Simulation summary

- Cd$_5$S$_2$Se$_3$ (#160): BLYP+D3 volume 27.1 Å³ per atom
- Ta3I7 (Cmce): r²SCAN+rVV10 volume 34.7 Å³ per atom [observed: volume = 34.08 Å³/atom (diffraction)]
- Mn$_2$CuIn$_3$ (#123): DFT-r2SCAN volume 17.9 Å³ per atom
- BAs$_3$O$_6$ (#4): DFT-r2SCAN volume 15.7 Å³ per atom
- barium dioxide (#225): DFT-PBEsol volume 18.6 Å³ per atom [observed: BaO2 (I4/mmm): volume = 16.52 Å³/atom (diffraction)]
- Nb$_{0.75}$Gd$_{0.25}$B$_2$ (#191), disordered solid solution: DFT-r2SCAN volume 9.9 Å³ per atom
- Hg2V2O7 (C2/m): DFT-r2SCAN volume 14.8 Å³ per atom [observed: Hg2V2O7 (Pnma): volume = 12.73 Å³/atom (diffraction)]
- Rb$_2$CdZn$_3$F$_{12}$ (#166): DFT-r2SCAN volume 15.4 Å³ per atom
- kesterite CZGeSe: DFT (LDA) volume 20.7 Å³ per atom [observed: Cu2ZnGeSe4 (I-42m): volume = 21.73 Å³/atom (diffraction)]
- Ag3BiSe4 (C2/m): DFT-PBEsol volume 22.2 Å³ per atom
- C$_6$Cl$_2$N$_2$S$_4$ (#14), at 4 GPa: r²SCAN+D4 volume 14.2 Å³ per atom [observed: C6Cl2N2S4 (P21/c) at ambient pressure: volume = 16.90 Å³/atom (293 K, diffraction)]
- InSnO$_3$ (#162), -1.6% biaxial strain in the (0001) plane: PBEsol+D3 volume 17.0 Å³ per atom